Crystal  Space group  System  Functional  Volume [Å³ per atom]  lab value
K2S2O5  P21/m, No. 11  -  DFT-PBEsol  17.7  volume 17.50 Å³/atom (diffraction)
double perovskite LiLa2IrO6  -  -  DFT-r2SCAN  12.3  volume 12.29 Å³/atom (diffraction)
ZnAlSbTe  R3m, No. 160  -  HSEsol  28.4  -
barium calcium lead selenide (Ba2CaPbSe4)  P2/m, No. 10  -  MACE-MPA-0 (machine-learned potential)  32.7  -
YGa2Al  Cmcm  -  DFT-r2SCAN  19.3  -
Ca3OTe2  C2/c, No. 15  -  r2SCAN+rVV10  26.9  -
aluminum tin telluride (AlSnTe3)  P-31m, No. 162  (0001) plane strained biaxially by -1%  rVV10  32.8  -
monoclinic V6C5  C2/m, No. 12  -  PET-MAD-S 1.6 (machine-learned potential)  9.8  V6C5 (P3112): volume 9.79 Å³/atom (diffraction)
Zr-Au-Al compound ZrAu3Al2  P63/mmc, No. 194  -  DFT-r2SCAN  17.5  -
CdGa4Sb4Te  R3m, No. 160  -  DFT-r2SCAN  30.0  -
Dy1.5In0.5O3  Ia-3, No. 206  random mixed crystal  DFT-r2SCAN  14.4  -
Mo-Ru-Co-Al compound MoRuCoAl  Pmmm, No. 47  -  DFT-PBEsol  13.3  -
AgCl2F2  P4/mbm  -  r2SCAN+rVV10  18.1  -
barium iron oxide (BaFe2O4)  P6322, No. 182  -  r2SCAN+U  16.3  BaFe2O4 (Cmc21): volume 15.47 Å³/atom (diffraction)
CdCl2-type CoCl2  -  -  MACE-MPA-0 (a learned potential that was trained on PBE), at its own relaxed structure and not DFT's  23.9  volume 21.09 Å³/atom (diffraction)
W2S3  P21/m  +0.5% biaxial strain in the (001) plane  DFT-PBEsol  16.1  -
strontium magnesium chloride (SrMgCl4)  Cmmm, No. 65  -  SevenNet-0 (machine-learned potential)  28.1  -
Tl2CuCdF6  I4/mmm  -  r2SCAN+U  15.5  -
gold gallium sulfide (AuGaS2)  Cc, No. 9  -  DFT-r2SCAN  21.9  -
Co-Pt-Ni compound CoPtNi5  R3m, No. 160  -  DFT-r2SCAN  11.5  -
LaYO3  R3c  -  HSEsol  15.3  -
Ag2SnS2Te  Cmc21  +0.5% uniaxial strain along [100]  DFT-PBEsol  26.2  -
ReSbO2F8  P21/c, No. 14  -  r2SCAN+rVV10  13.3  -
SrCaGa2Sn2  P63/mmc  -  DFT-r2SCAN  27.1  -
Ag2CdSnS2Se2  P1, No. 1  -  DFT-PBEsol  25.3  -
CaRhAs  P42/mmc  -  r2SCAN-L  25.0  -
Ag3GeI2F6  C2/m  -  DFT-r2SCAN  18.8  -
Y-Mg-Ir compound Y9Mg4Ir  P63/mmc, No. 194  -  DFT-r2SCAN  28.8  -
barium lutetium oxide (Ba3Lu4O9)  R32, No. 155  -  DFT-r2SCAN  16.2  Ba3Lu4O9 (R3): volume 16.24 Å³/atom (diffraction)
tantalum molybdenum technetium sulfide (TaMo2TcS8)  Cmcm, No. 63  -  HSE06+D3  16.9  -
Al3BAs4  Pmm2, No. 25  -  GFN1-xTB (tight binding)  19.3  -
silver gallium bismuth telluride (AgGa2BiTe2)  I-4m2, No. 119  -  PBE0+SOC  31.4  -